Calculated properties

formula & symmetry & case & theory & remark & result & measured \\
\hline
ScHOSe & #11 & - & r²SCAN & - & lowest optical phonon at the zone centre (negative if imaginary) 103.0 cm⁻¹; mean electronic relative permittivity 6.325; long-wavelength refractive index (mean over directions) 2.515 & - \\
Ru$_2$Sc$_3$Si & #123 & - & PET-OMat-S (machine-learned potential) & - & elastic constant C44 59.10 GPa; Poisson's ratio (Hill average) 0.296; longitudinal speed of sound in a polycrystal 5.828 km/s; transverse speed of sound in a polycrystal 3.138 km/s; elastic Debye temperature 406.6 K & - \\
Sc$_3$Cd$_3$As$_3$SeS$_2$ & #8 & - & DFT-LDA & doubtful & hole mass (harmonic mean over directions) 1.538 m_e & - \\
ScTeSe & #8 & - & r²SCAN & - & volume 28.0 Å³ per atom & - \\
bismuth oxyselenide & #139 & - & r2SCAN+SOC & The undoped crystal's own electrons and holes change the coefficient by 10 μV/K or more up to 10¹⁸ per cm³ at 600 K and up to 10¹⁹ at 900 K, and the second set's often at heavier doping and lower temperature too. Those values, of which some even have their sign reversed, hang on the gap, and on giving electrons and holes the same relaxation time. r2SCAN usually makes a gap too narrow. HSE06 gives these bands a gap of 0.82 eV & undoped Seebeck coefficient (600 K) -234 μV/K; undoped Seebeck coefficient (900 K) -165 μV/K & - \\
Al$_3$GaN$_4$ & #115 & (100)-plane biaxial strain: +2% & GLLB-SC & - & computed band gap 4.85 eV & Al0.75Ga0.25N (alloy, wurtzite, P63mc): band gap = 5.25 eV (film, 300 K, deep-UV photoluminescence) \\
Na2TiTe3O12 & C2/m & - & HSE & - & computed least direct gap 3.69 eV; computed band gap with spin-orbit coupling 3.27 eV; computed least direct gap with spin-orbit coupling 3.70 eV & - \\
interface between RuAl(110) and BeO(10−10) & - & - & r2SCAN+rVV10 with HSE06 band edges & - & electron barrier 5.18 eV & - \\
CdMg$_4$S$_5$ & #119 & - & r²SCAN & - & strongest Raman line 56 cm-1; strongest Raman line percent of area 41; strongest Raman line efficiency 51 ×10⁻⁹ per cm per sr; total Raman efficiency 120 ×10⁻⁹ per cm per sr; mean electronic permittivity 4.05 & - \\
hR24-tungsten triboride & - & - & WC & - & density of states within about 0.2 eV of the Fermi level 0.099 states/eV per atom & - \\
CaYPt2In4 & Amm2 & - & r²SCAN & - & interband ε2 (0.5 eV) 45; interband ε2 (0.75 eV) 30; interband ε2 (1 eV) 27; interband ε2 (1.25 eV) 22; interband ε2 (1.5 eV) 22; interband ε2 (2 eV) 21 & - \\
HfO2 & Pca21 & Si on Hf's site next to Si on Hf's site & PBE0 & the host may rearrange around Si_Hf–Si_Hf(+2) & binding energy (positive if they attract) (Si_Hf(+1) + Si_Hf(+1) → Si_Hf–Si_Hf(+2)) 0.75 eV & - \\
SnAl$_2$ZnO$_6$ & #146 & - & GGA-PBEsol & - & computed band gap 2.60 eV & - \\
TiMoN2 & P-3m1 & - & MACE-MPA-0 (machine-learned potential) & - & formation energy -0.97 eV per atom & - \\
BiSn$_4$As$_2$ & #1 & - & DFT-LDA & - & computed band gap 0.00 eV & - \\
K3CrPu2S6 & C2/m & - & r²SCAN & - & energy above hull 55 meV/atom; cohesive energy 4.22 eV/atom; density 4.68 g/cm³; formation energy with spin-orbit coupling -1.683 eV/atom & - \\
ramsdellite-type titanium dioxide & - & temperature: 300 K & r²SCAN & - & lattice thermal conductivity within one 100 nm grain (a) 3.2 W/(m K); lattice thermal conductivity within one 100 nm grain (b) 8.3 W/(m K); lattice thermal conductivity within one 100 nm grain (c) 3.0 W/(m K) & - \\
MoWV$_4$ & #216 & - & r²SCAN & - & unscreened plasma energy of free electrons 4.43 eV; lowest plasmon 21.69 eV; sunlight absorbed by an opaque piece 39 %; daylight through a 10 nm film 10 %; mean interband ε2 from 800 to 2500 nm 40 & - \\
CuIr$_2$La$_4$ & #12 & - & r²SCAN & - & reflectance (450 nm) 39 %; reflectance (550 nm) 45 %; reflectance (633 nm) 50 %; reflectance (650 nm) 51 % & - \\
BaMgRu2Ge2 & P4mm & - & r²SCAN & - & field gradient Vzz (Ba) -7.81 ×10²¹ V/m²; field gradient's asymmetry (Ba) 0.00; quadrupole coupling size (Ba) 44.6 MHz; highest NQR line (Ba) 22.3 MHz; field gradient Vzz (Mg) 0.19 ×10²¹ V/m²; field gradient's asymmetry (Mg) 0.00 & - \\
Nb$_2$CS MAX phase & - & (10-10) slab, terminated by S (out of Nb$_2$S) over 2 Nb (out of Nb$_2$S) and 2 C & r²SCAN & - & surface energy 1.52 J/m² & - \\
ScAgBaF$_6$ & #163 & conduction electrons & HSE06+SOC & - & Seebeck coefficient at 600 K (doping 1e+18 per cm³) -524 μV/K; Seebeck coefficient at 600 K (doping 1e+19 per cm³) -328 μV/K; Seebeck coefficient at 600 K (doping 1e+20 per cm³) -147 μV/K & - \\
orthorhombic NbB(010)/cubic Si(110) & - & - & r2SCAN+rVV10 & this method failed a lab check: work of separation & work of separation 4.15 J/m² & - \\
SnHgK$_2$Se$_4$ & #121 & (0 0 1) slab, 10.4 Å slab & DFT-LDA & - & surface ionization energy 5.49 eV & - \\